1. FePt2Rh8 [C2/m, No. 12]: r²SCAN bulk modulus 266 GPa
2. Ga2S2SeTeTl2 [Pm, No. 6]: PBEsol bulk modulus 28 GPa
3. Nb2Mo4CuPt [Pmmm]: PBEsol bulk modulus 247 GPa
4. Ni2MoO5 [I41/amd]: r²SCAN+U bulk modulus 125 GPa
5. C14H12MnNO3 [P-1, No. 2]: r²SCAN+rVV10 bulk modulus 12 GPa
6. Al3Fe2Si [Fd-3m, No. 227]: r²SCAN bulk modulus 136 GPa
7. TaAs [I41md], at 4 GPa: PBEsol bulk modulus 209 GPa
8. Ag3AlMg4 [P4/mmm, No. 123]: r²SCAN bulk modulus 66 GPa
9. PdCuAu2 [P4/mmm]: r²SCAN bulk modulus 164 GPa
10. Hg4S3Se [P-4m2, No. 115]: Stillinger-Weber (force field) bulk modulus 64 GPa
11. FeO24P6Sn2V3 [P1, No. 1]: r²SCAN+U bulk modulus 48 GPa
12. TiAu2Zn [P4/mmm]: PBEsol bulk modulus 141 GPa
13. Ga8Sr3 [Immm, No. 71]: r²SCAN bulk modulus 51 GPa
14. BaC4Co3O12 [R3, No. 146]: r²SCAN+U bulk modulus 89 GPa
15. chalcopyrite CdP2Sn [I-42d, No. 122]: r²SCAN bulk modulus 65 GPa
16. Ce2In8Ir [P4/mmm, No. 123]: r²SCAN bulk modulus 69 GPa; vs lab value: bulk modulus 69.4 GPa (tetragonal Ho2CoGa8 type, powder, 295 K, high-pressure x-ray diffraction)
17. hR24-WB3 [R-3m]: PBEsol bulk modulus 300 GPa
18. AuBiRb2 [Cmcm, No. 63]: PET-OMat-S (machine-learned potential) bulk modulus 14 GPa
19. BiLa6Mg5 [Cmmm, No. 65]: r²SCAN bulk modulus 38 GPa
20. Na3AlP3O9N [P213]: r²SCAN bulk modulus 65 GPa
21. GdGeMnO6Sr [P2_1, No. 4]: r²SCAN+U bulk modulus 161 GPa
22. wolframite-type GaO4Ta: r²SCAN bulk modulus 224 GPa
23. BMn3Nb3Si2 [P-62m, No. 189]: r²SCAN bulk modulus 128 GPa
24. ullmannite-type IrSbSe: r²SCAN bulk modulus 142 GPa
25. Hg2S2Te3Zn3 [Imm2, No. 44]: PET-MAD-S 1.6 (machine-learned potential) bulk modulus 52 GPa
26. NOTi3 [C2/m, No. 12]: r²SCAN bulk modulus 208 GPa
27. Mg4Pd3Zn [P4/mmm, No. 123]: r²SCAN bulk modulus 88 GPa
28. TmNbO4 [C2/c]: r²SCAN bulk modulus 164 GPa
29. LaScCo2C2 [P-4m2]: PBEsol bulk modulus 152 GPa
30. PdTi2V [P4/mmm, No. 123]: r²SCAN bulk modulus 140 GPa
31. Ge2Ni6Y3 [Im-3m, No. 229]: r²SCAN bulk modulus 122 GPa
32. Ag4CuLa5 [P4/mmm, No. 123]: r²SCAN bulk modulus 54 GPa